First-principles data

Nd5Pm3N8 (space group R-3m) was studied in DFT-r2SCAN, where its mean atomic volume equals 16.9 Å3/atom.
Within r2SCAN and r2SCAN+rVV10, BaLaAgTeSe2 (space group Cmcm) is found to have an electronic part of the relative permittivity (εel) of 6.49, a phonon contribution to the static permittivity of 8.27, an index of refraction of 2.55, a birefringence magnitude of 0.190, a sub-bandgap reflectance of 0.190 and an electronic contribution to the polarizability of 29.0 Å³ per formula unit.
Within DFT (LDA), IrAlF6 (space group R-3) (remark: doubtful: it includes the strain energy of another functional's geometry) is found to have a formation energy of -2.57 eV atom⁻¹.
Within r2SCAN+rVV10, RuAl(110) on HfC(110) (rock salt structure) is found to have an equilibrium interfacial distance d0 of 1.77 Å.
Within r2SCAN+rVV10, a neutral calcium monovacancy (V_Ca) in CaCoSi (space group P4/nmm) (calcium-rich environment) is found to have an energy of formation of 2.63 eV.
Within DFT-r2SCAN, Fe2Ni3Rh4 (space group C2/m) is found to have a net spin moment of 1.32 μB/atom.
Li2Ag4Ca3Mg3F18 (space group P4/mmm) (ion: Mn2+) was studied in a hybrid's calculation of manganese's light (HSE06 ΔSCF on r2SCAN+U's structure, scaled to measurement), where its Eem(Mn²⁺) equals 2.23 eV.
Within DFT-r2SCAN, Sc4RuPt3 (space group P4/mmm) is found to have an average Sc Bader charge of 1.63 e, an average Ru Bader charge of -1.56 e and an average Pt Bader charge of -1.65 e.
Sr2CuZn (space group R3m) (in the Sr2PtZn lattice) was studied in PET-OMat-S (machine-learned potential), where its lowest zone-centre optic mode frequency (negative when imaginary) equals 78.80 cm⁻¹.
Within DFT-r2SCAN, a (111) slab of Li4MgPd6Ag4Si16 (space group F-43m) is found to have a surface formation energy of 0.98 J/m².
MgTiPd2Cu2Al2 (space group P-4m2) was studied in DFT-r2SCAN, where its aluminum 3p occupation number per atom equals 2.8 and its occupied Al 3p band centre relative to EF equals -3.26 eV.
Within DFT-r2SCAN, NaCaPt2Ge (space group Cc) is found to have a compression modulus of 76 GPa.
Within DFT-r2SCAN, Zr5Si3 (space group I4/mcm) is found to have a compression modulus of 131 GPa.
Ca6Pd2In (space group Immm) was studied in DFT-r2SCAN, where its plasma frequency ωp equals 2.41 eV, its rms Fermi velocity ⟨v_F²⟩^(1/2) equals 3.29 ×10⁵ m/s, its ρ0λ product equals 31.2 ×10⁻¹⁶ Ω m², its lowest plasma frequency ωp equals 1.82 eV, its largest intraband plasma frequency equals 3.01 eV and its resistivity–mean free path product along the best axis equals 22.7 ×10⁻¹⁶ Ω m².
Within DFT-r2SCAN, YAuGeS3 (space group Cmcm) is found to have a ΔE(VB1–VB2) of 0.28 eV.
Within r2SCAN shifted to the HSE06 gap + spin-orbit coupling, NaSrIrH6 (space group F-43m) is found to have a threshold energy for direct absorption of 10 per micrometer of 5.68 eV, a direct optical absorption coefficient α at λ = 589 nm of 0.00 per μm and a η_max of an ideal 0.5 μm thick solar cell (direct transitions only) of 0.0 %.